{"compound": "hexagonal AgS2V", "space_group": "P63/mmc", "method": "r²SCAN", "net magnetization [μ_B/atom]": 0.00}
{"compound": "tetragonal iron diantimonide", "space_group": "I4/mcm", "method": "r²SCAN", "net magnetization [μ_B/atom]": 0.88}
{"compound": "tetragonal Ir4Mn5", "space_group": "I4/mmm", "system": "at 12 gigapascals", "method": "LDA", "remark": "not the ground state", "net magnetization [μ_B/atom]": 0.08}
{"compound": "TiRu4Si3", "space_group": "Im-3m", "method": "r²SCAN", "net magnetization [μ_B/atom]": 0.00}
{"compound": "MnRh2Ir8", "space_group": "C2/m", "method": "r²SCAN", "net magnetization [μ_B/atom]": 0.20}
{"compound": "orthorhombic MoO6Ra2Y", "space_group": "Immm", "method": "r²SCAN+U", "net magnetization [μ_B/atom]": 0.00}
{"compound": "orthorhombic FeRuSc", "space_group": "Imma", "method": "r²SCAN", "net magnetization [μ_B/atom]": 0.84}
{"compound": "MgSe", "space_group": "P63/mmc", "method": "HSEsol", "net magnetization [μ_B/atom]": 0.00}
{"compound": "monoclinic Cr2Te4Ti", "space_group": "C2/m", "method": "r²SCAN+rVV10", "net magnetization [μ_B/atom]": 1.14}
{"compound": "cubic CoGeMn2", "space_group": "F-43m", "system": "-1.5% axial strain in the [001] direction", "experiment": "unstrained CoGeMn2 (F-43m): saturation moment per atom 0.7475 μB (polycrystal, 5 K, SQUID)", "method": "r²SCAN", "net magnetization [μ_B/atom]": 2.23}
{"compound": "hexagonal Ga5V6", "space_group": "P63/mmc", "method": "r²SCAN", "net magnetization [μ_B/atom]": 0.04}
{"compound": "triple perovskite barium cobalt tantalate", "experiment": "saturation moment per atom 0.1033 μB (hexagonal (trigonal) triple perovskite, powder, 2.1 K, magnetisation isotherm)", "method": "r²SCAN+U", "net magnetization [μ_B/atom]": 0.00}
{"compound": "tetragonal LaNbSn", "space_group": "P4/nmm", "method": "r²SCAN", "net magnetization [μ_B/atom]": 0.22}
{"compound": "trigonal BaMgO8Si2Sr2", "space_group": "P-3m1", "method": "r²SCAN", "net magnetization [μ_B/atom]": 0.00}
{"compound": "cubic GaHg12", "space_group": "Im-3", "method": "r²SCAN", "net magnetization [μ_B/atom]": 0.00}
{"compound": "tetragonal Bi2MgNi2Ti", "space_group": "I-42d", "method": "r²SCAN", "net magnetization [μ_B/atom]": 0.00}